Computed values

| formula | symmetry | functional | bulk modulus [GPa] | observed |
|---|---|---|---|---|
| CdZr(AsO4)2 | #12 | r2SCAN | 62 | - |
| CaCuZn | Imma | PBEsol | 64 | - |
| CuGaI4 | I-4 | LDA | 16 | - |
| Hf3Zn2Ga | P4/mmm | PET-OMat-S (machine-learned potential) | 107 | - |
| YIn4 | #74 | r2SCAN | 56 | - |
| β-MoB | - | PBEsol | 329 | MoB (I41/amd): bulk modulus 311 GPa (powder, angle-dispersive X-ray diffraction in a diamond anvil cell) |
| Sc4C2TeSe | P-6m2 | r2SCAN | 115 | - |
| SrIn2Al2 | I4/mmm | r2SCAN | 50 | - |
| Li2PbSSe2 | #36 | PBE0-1/3 | 28 | - |
| Zr2VFe3 | #194 | MACE-MPA-0 (machine-learned potential) | 152 | - |
| AuAgCuIn3 | C2/m | MACE-MPA-0 (machine-learned potential) | 62 | - |
| Zr4Ir7Si6 | #229 | r2SCAN | 226 | - |